compound; symmetry; case; functional; remark; result; experiment
CsRb₂Au₃As₂; R-3m; -; DFT-HSE06; -; "unit-cell edge length a 6.513 Å; lattice parameter c 20.85 Å; crystallographic density Dx 6.792 g/cm3; average nearest-neighbour interatomic distance 2.928 Å; average distance d_avg from Rb to the 14 nearest atoms 3.794 Å"; -
Sr2SeI2; C2/m; -; r2SCAN+D3(BJ); -; "unit-cell edge length a 7.904 Å; cell parameter along the b axis 4.564 Å; lattice parameter c 10.77 Å; crystallographic density Dx 4.342 g/cm3; average nearest-neighbour interatomic distance 3.201 Å; average distance d_avg from Se to the 6 nearest atoms 3.169 Å"; -
CoPS₃; C2/m; -; B3LYP; it relaxed far from the starting structure; "unit-cell edge length a 6.036 Å; cell parameter along the b axis 10.466 Å; lattice parameter c 11.159 Å; unit cell parameter beta 103.39 degrees"; a = 5.901 Å (on the paper's own axes)
C15 LaRu₂; Fd-3m; -; SCAN; -; unit-cell edge length a 7.651 Å; a = 7.703 Å (cubic Laves phase)
IrNi₃CuAl₅; P4mm; -; DFT-r2SCAN; -; "unit-cell edge length a 2.913 Å; lattice parameter c 14.53 Å"; -
TiRu₃Al₅; Imm2; -; DFT-r2SCAN; -; "unit-cell edge length a 4.192 Å; cell parameter along the b axis 12.23 Å; lattice parameter c 5.867 Å; crystallographic density Dx 5.364 g/cm3; average nearest-neighbour interatomic distance 2.509 Å; shortest center-to-vertex distance in the Ti coordination polyhedron 2.484 Å"; -
RbTlIn₂Cl₄; P2/m; -; DFT-r2SCAN; -; "unit-cell edge length a 7.899 Å; cell parameter along the b axis 4.574 Å; lattice parameter c 7.912 Å; crystallographic density Dx 4.076 g/cm3; average nearest-neighbour interatomic distance 3.218 Å; ∠(a, c) of the conventional cell 109.5 degrees"; -
CuAl₂Se₃I; Cm; -; DFT-r2SCAN; -; "unit-cell edge length a 13.19 Å; cell parameter along the b axis 3.898 Å; lattice parameter c 7.006 Å; crystallographic density Dx 4.497 g/cm3; average nearest-neighbour interatomic distance 2.420 Å; ∠(a, c) of the conventional cell 99.29 degrees"; -
Ba₂MgB₂O₆; R-3m; Se_O defect, 1 in 24; DFT-r2SCAN; -; "unit-cell edge length a 5.534 Å; lattice parameter c 17.08 Å; average distance from the impurity site to its closest neighbour 1.971 Å; change in average atomic volume 6.966 %"; -
Co3Al2; P4/mmm; -; DFT-r2SCAN; -; "unit-cell edge length a 2.818 Å; lattice parameter c 14.26 Å; crystallographic density Dx 6.766 g/cm3; average nearest-neighbour interatomic distance 2.437 Å"; -
Cd3Zn2Se2Te3; R3m; -1.5% biaxial strain in the (0001) plane; DFT-HSE06; -; "unit-cell edge length a 4.336 Å; lattice parameter c 54.57 Å; crystallographic density Dx 5.656 g/cm3; average nearest-neighbour interatomic distance 2.629 Å; shortest center-to-vertex distance in the Se coordination polyhedron 2.465 Å; longest Se bond length in the first coordination shell 2.664 Å"; -
CaPd₆Sn₆; C2/m; In_Sn defect (site 2 of 3), 1 in 12; DFT-r2SCAN; -; "unit-cell edge length a 10.56 Å; cell parameter along the b axis 9.884 Å; lattice parameter c 5.733 Å; avg. dopant–NN distance (6 neighbors) 2.791 Å; change in average atomic volume -0.141 %"; -
CuGePS; R3m; -; DFT-r2SCAN; -; "unit-cell edge length a 3.747 Å; lattice parameter c 18.46 Å; crystallographic density Dx 4.420 g/cm3; average nearest-neighbour interatomic distance 2.215 Å; average distance d_avg from Cu to the 4 nearest atoms 2.268 Å"; -
double perovskite Ba₂EuSbO₆; -; -; PBE+D3; -; unit-cell edge length a 8.534 Å; a = 8.489 Å
PdGeS; Pca2₁; -0.75% biaxial strain in the (010) plane; DFT-HSE06; -; "unit-cell edge length a 5.832 Å; cell parameter along the b axis 5.965 Å; lattice parameter c 5.797 Å; crystallographic density Dx 6.953 g/cm3; average nearest-neighbour interatomic distance 2.338 Å; shortest center-to-vertex distance in the Ge coordination polyhedron 2.286 Å"; -
SrTe₃; P-42₁m; at 2 GPa; DFT-HSE06; -; "unit-cell edge length a 7.729 Å; lattice parameter c 4.192 Å; crystallographic density Dx 6.238 g/cm3; average nearest-neighbour interatomic distance 2.954 Å; shortest center-to-vertex distance in the Sr coordination polyhedron 3.467 Å; longest Sr bond length in the first coordination shell 4.192 Å"; -
Mn₆BSi₂; P-62m; spins alternating (0001) planes; DFT-r2SCAN; -; "unit-cell edge length a 6.319 Å; lattice parameter c 2.911 Å; crystallographic density Dx 6.541 g/cm3; average nearest-neighbour interatomic distance 2.286 Å"; -
ordered SrCu₂As₀.₅Sb₁.₅; P-4m2; -; DFT-r2SCAN; -; "unit-cell edge length a 4.496 Å; lattice parameter c 10.63 Å"; -
CsBiGeS₄; P2₁/c; -; DFT-PBE; -; "unit-cell edge length a 6.747 Å; cell parameter along the b axis 7.038 Å; lattice parameter c 19.660 Å; unit cell parameter beta 112.56 degrees"; -
BeCdSn₂As₄; I-42m; -; DFT-r2SCAN; -; "unit-cell edge length a 5.901 Å; lattice parameter c 11.49 Å; crystallographic density Dx 5.464 g/cm3; average nearest-neighbour interatomic distance 2.406 Å; mean nearest-neighbour distance of As 2.269 Å"; -
heazlewoodite (Ni₃S₂); -; -; optB88-vdW; -; "unit-cell edge length a 5.744 Å; lattice parameter c 7.112 Å"; a = 5.746, c = 7.134 Å (heazelwoodite, rhombohedral)
thortveitite-type Co₂P₂O₇; -; Bi_Co defect, 1 in 6; DFT-r2SCAN; -; "unit-cell edge length a 6.558 Å; cell parameter along the b axis 8.455 Å; lattice parameter c 4.511 Å; avg. dopant–NN distance (6 neighbors) 2.386 Å; change in average atomic volume 3.455 %"; -
Ni2HfGa; Fm-3m; -; DFT-PBEsol; -; unit-cell edge length a 6.001 Å; a = 6.045 Å (diffraction)
Sc₃Ru₂Ir; P4/mmm; -; DFT-r2SCAN; -; "unit-cell edge length a 3.200 Å; lattice parameter c 9.620 Å; crystallographic density Dx 8.920 g/cm3; average nearest-neighbour interatomic distance 2.765 Å; minimum atomic pair distance r_min 2.757 Å"; -
Hf₂Sn; Cmmm; +1% biaxial strain in the (100) plane; DFT-r2SCAN; -; "unit-cell edge length a 4.423 Å; cell parameter along the b axis 14.31 Å; lattice parameter c 4.115 Å; crystallographic density Dx 12.13 g/cm3; average nearest-neighbour interatomic distance 3.025 Å; shortest center-to-vertex distance in the Hf coordination polyhedron 3.021 Å"; -
Cs₂GeP₂; Ibam; -1.2% biaxial strain in the (100) plane; DFT-HSE06; -; "unit-cell edge length a 7.658 Å; cell parameter along the b axis 14.17 Å; lattice parameter c 6.325 Å; crystallographic density Dx 3.874 g/cm3; average nearest-neighbour interatomic distance 2.823 Å; shortest center-to-vertex distance in the Ge coordination polyhedron 2.354 Å"; -
Cs3Ag2Cl2Br3; I4/mmm; -; DFT-r2SCAN; -; "unit-cell edge length a 5.162 Å; lattice parameter c 28.09 Å; crystallographic density Dx 4.104 g/cm3; average nearest-neighbour interatomic distance 3.056 Å; average distance d_avg from Ag to the 5 nearest atoms 2.706 Å"; -
NbMoS₄; R3m; -; r2SCAN+D3(BJ); -; "unit-cell edge length a 3.251 Å; lattice parameter c 36.18 Å; crystallographic density Dx 4.769 g/cm3; average nearest-neighbour interatomic distance 2.435 Å; shortest center-to-vertex distance in the S coordination polyhedron 2.417 Å; longest S bond length in the first coordination shell 2.453 Å"; -
CsFeS₂O₈; P-3; N_O defect (2-fold site), 12.5% N; DFT-r2SCAN; not the ground state; "unit-cell edge length a 4.956 Å; lattice parameter c 8.702 Å; average distance from the impurity site to its closest neighbour 1.585 Å; change in average atomic volume -0.173 %"; -
zinc-blende BeTe; -; -; r2SCAN-L; -; unit-cell edge length a 5.656 Å; a = 5.58 Å (zincblende (B3))
Rb₂PdHg₂Cl₈; C2/m; -; DFT-r2SCAN; -; "unit-cell edge length a 11.55 Å; cell parameter along the b axis 6.845 Å; lattice parameter c 9.896 Å; crystallographic density Dx 4.329 g/cm3; average nearest-neighbour interatomic distance 2.489 Å; ∠(a, c) of the conventional cell 109.4 degrees"; a = 11.462 Å (on the paper's own axes)
ZnGaNO; Pca2₁; -; DFT-r2SCAN; -; "unit-cell edge length a 5.573 Å; cell parameter along the b axis 6.425 Å; lattice parameter c 5.216 Å; crystallographic density Dx 5.872 g/cm3; average nearest-neighbour interatomic distance 1.937 Å"; -